At the r2SCAN+U level, Ni3O4 (space group C2/m) shows an E_f of -1.01 eV per atom.
At the DFT (r2SCAN) level, TaLu2N3O (space group Immm) shows an E_f of -1.86 eV per atom.
At the DFT (r2SCAN) level, ordered ScTe0.5S0.5 (space group P63/mmc) shows an E_f of -1.76 eV per atom.
According to PET-OMat-S (machine-learned potential), Pd4Hf8As3P (space group Cm) has an E_f of -0.80 eV per atom.
According to DFT (r2SCAN), GaFe5 (space group P-3m1) has an E_f of -0.10 eV per atom.
At the r2SCAN+rVV10 level, C10H16Br2N2O2S (space group P-1) shows an E_f of -0.23 eV per atom.
At the DFT (r2SCAN) level, Co2YGe2 (space group I4/mmm) shows an E_f of -0.56 eV per atom.
At the rSCAN level, ZrSi2GeO8 (space group Cm) (remark: doubtful: it includes the strain energy of another functional's geometry) shows an E_f of -2.64 eV per atom.
At the DFT (r2SCAN) level, chalcopyrite zinc silicon diphosphide shows an E_f of -0.40 eV per atom. Measurements on it find a formation enthalpy of -123.9 kJ/mol.
According to r2SCAN+rVV10, BeCHF2 (space group P-3m1) has an E_f of -2.15 eV per atom.
According to HSE06+D3, NaSb (space group P21/c) has an E_f of -0.40 eV per atom. In experiments on it, the formation enthalpy is -62.75 kJ/mol (298.15 K, National Bureau of Standards selected value).
According to vdW-DF-cx, Na5Al3F14 (space group P4/mnc) has an E_f of -3.32 eV per atom. As measured, it has a formation enthalpy of -7581.4 kJ/mol (chiolite, single crystal, 298.15 K, solid-electrolyte emf).
According to DFT (r2SCAN), Pd7SnSi2 (space group I4/mmm) has an E_f of -0.62 eV per atom.
At the DFT (r2SCAN) level, alpha-copper(II) orthoarsenate (space group P21/c) shows an E_f of -1.08 eV per atom. When it is measured, the formation enthalpy is -1522.6 kJ/mol (298 K).
According to DFT (LDA), Sn2Cu2Ag (space group P-6m2) has an E_f of 0.28 eV per atom.
At the OFR2 level, Mg2Mo2TiZrC2 (space group P3m1) (1 + 1 superlattice) (remark: doubtful: it includes the strain energy of another functional's geometry) shows an E_f of -0.29 eV per atom.